| formula | space group | case | method | result | measured |
|---|---|---|---|---|---|
| BaCaBe4As4 | #164 | temperature: 300, grain: 50 | Boltzmann equation in r2SCAN+rVV10 | orientation-averaged phonon thermal conductivity at room temperature from r²SCAN Boltzmann transport calculations 10.11 W/(m·K); smallest eigenvalue of the κL tensor at room temperature (r2SCAN-BTE) 3.79 W/(m·K); lattice thermal conductivity anisotropy ratio κ_max/κ_min at room temperature (BTE, r2SCAN) 3.50; ⟨Γ/ω⟩ (phonon BTE, r2SCAN, 300 K) 0.9 %; off-diagonal share of the lattice thermal conductivity at room temperature from r2SCAN Boltzmann transport 2 %; phonon thermal conductivity of a polycrystal with 50 nm grains at room temperature from r²SCAN with van der Waals interactions 5.9 W/(m·K) | - |
| Li2UO4 | C2/m | temperature: 300 | Boltzmann equation in r2SCAN | orientation-averaged phonon thermal conductivity at room temperature from r²SCAN Boltzmann transport calculations 13.06 W/(m·K); off-diagonal share of the lattice thermal conductivity at room temperature from r2SCAN Boltzmann transport 2 % | - |
| CsZnSb2 | #14 | temperature: 300 | Boltzmann equation in r2SCAN | orientation-averaged phonon thermal conductivity at room temperature from r²SCAN Boltzmann transport calculations 0.34 W/(m·K); smallest eigenvalue of the κL tensor at room temperature (r2SCAN-BTE) 0.18 W/(m·K); lattice thermal conductivity anisotropy ratio κ_max/κ_min at room temperature (BTE, r2SCAN) 2.70 | - |
| BaNiF6 | #148 | temperature: 300 | Boltzmann equation in r2SCAN | orientation-averaged phonon thermal conductivity at room temperature from r²SCAN Boltzmann transport calculations 3.23 W/(m·K); off-diagonal share of the lattice thermal conductivity at room temperature from r2SCAN Boltzmann transport 5 % | - |
| PtO2 | #227 | temperature: 300, grain: 20 | Boltzmann equation in r2SCAN | orientation-averaged phonon thermal conductivity at room temperature from r²SCAN Boltzmann transport calculations 95.15 W/(m·K); smallest eigenvalue of the κL tensor at room temperature (r2SCAN-BTE) 95.15 W/(m·K); lattice thermal conductivity anisotropy ratio κ_max/κ_min at room temperature (BTE, r2SCAN) 1.00; ⟨Γ/ω⟩ (phonon BTE, r2SCAN, 300 K) 0.2 %; off-diagonal share of the lattice thermal conductivity at room temperature from r2SCAN Boltzmann transport 1 %; κL (r2SCAN, T = 300 K, grain size 20 nm) 9.5 W/(m·K) | - |
| CdCl2 | #58 | temperature: 300 | Boltzmann equation in r2SCAN+rVV10 | orientation-averaged phonon thermal conductivity at room temperature from r²SCAN Boltzmann transport calculations 1.67 W/(m·K) | - |
| HfSe3 | #11 | - | Boltzmann equation in r2SCAN+D4 | orientation-averaged phonon thermal conductivity at room temperature from r²SCAN Boltzmann transport calculations 4.36 W/(m·K) | - |
| Cs4SnTe2Se | #8 | temperature: 300 | Boltzmann equation in r2SCAN+rVV10 | orientation-averaged phonon thermal conductivity at room temperature from r²SCAN Boltzmann transport calculations 0.23 W/(m·K); smallest eigenvalue of the κL tensor at room temperature (r2SCAN-BTE) 0.20 W/(m·K); lattice thermal conductivity anisotropy ratio κ_max/κ_min at room temperature (BTE, r2SCAN) 1.45; ⟨Γ/ω⟩ (phonon BTE, r2SCAN, 300 K) 7.5 %; off-diagonal share of the lattice thermal conductivity at room temperature from r2SCAN Boltzmann transport 32 % | - |
| LiSi6As3 | #9 | temperature: 300, grain: 50 | Boltzmann equation in r2SCAN | orientation-averaged phonon thermal conductivity at room temperature from r²SCAN Boltzmann transport calculations 14.84 W/(m·K); smallest eigenvalue of the κL tensor at room temperature (r2SCAN-BTE) 11.32 W/(m·K); lattice thermal conductivity anisotropy ratio κ_max/κ_min at room temperature (BTE, r2SCAN) 1.69; ⟨Γ/ω⟩ (phonon BTE, r2SCAN, 300 K) 0.5 %; off-diagonal share of the lattice thermal conductivity at room temperature from r2SCAN Boltzmann transport 1 %; κL (r2SCAN, T = 300 K, grain size 50 nm) 4.2 W/(m·K) | - |
| TaOBr2 | #12 | temperature: 300 | Boltzmann equation in r2SCAN+rVV10 | orientation-averaged phonon thermal conductivity at room temperature from r²SCAN Boltzmann transport calculations 9.31 W/(m·K); smallest eigenvalue of the κL tensor at room temperature (r2SCAN-BTE) 0.87 W/(m·K); lattice thermal conductivity anisotropy κ_max/κ_min at room temperature (dispersion-corrected r2SCAN) 16.4; mean relative phonon linewidth at room temperature (dispersion-corrected r2SCAN) 1.5 %; off-diagonal share of the lattice thermal conductivity at room temperature from r2SCAN Boltzmann transport 2 % | - |
| PtHfSe2S2 | R-3m | - | Boltzmann equation in r2SCAN+D4 | orientation-averaged phonon thermal conductivity at room temperature from r²SCAN Boltzmann transport calculations 25.98 W/(m·K) | - |
| CsTe2O6 | #166 | - | Boltzmann equation in r2SCAN | orientation-averaged phonon thermal conductivity at room temperature from r²SCAN Boltzmann transport calculations 2.55 W/(m·K) | - |
| TaO2I | #63 | temperature: 300 | Boltzmann equation in r2SCAN+rVV10 | orientation-averaged phonon thermal conductivity at room temperature from r²SCAN Boltzmann transport calculations 12.59 W/(m·K) | - |
| LiBeSb | F-43m | temperature: 300, grain: 50 | Boltzmann equation in r2SCAN | orientation-averaged phonon thermal conductivity at room temperature from r²SCAN Boltzmann transport calculations 10.11 W/(m·K); κL (r2SCAN, T = 300 K, grain size 50 nm) 5.0 W/(m·K) | - |
| SrZn2P2 | #164 | - | Boltzmann equation in r2SCAN | orientation-averaged phonon thermal conductivity at room temperature from r²SCAN Boltzmann transport calculations 7.93 W/(m·K); κL (r2SCAN, T = 300 K, grain size 50 nm) 3.9 W/(m·K) | - |
| 4H-SnS2 | - | temperature: 300 | Boltzmann equation in r2SCAN+rVV10 | orientation-averaged phonon thermal conductivity at room temperature from r²SCAN Boltzmann transport calculations 10.60 W/(m·K); smallest eigenvalue of the κL tensor at room temperature (r2SCAN-BTE) 2.01 W/(m·K); lattice thermal conductivity anisotropy κ_max/κ_min at room temperature (dispersion-corrected r2SCAN) 7.4; mean relative phonon linewidth at room temperature (dispersion-corrected r2SCAN) 1.9 %; off-diagonal share of the lattice thermal conductivity at room temperature from r2SCAN Boltzmann transport 1 % | SnS2 (P-3m1): thermal conductivity = 3.45 W/(m K) (nanostructure, 16 nm, in the basal plane, 295 K, microfabricated thermoelectric measurement platform) |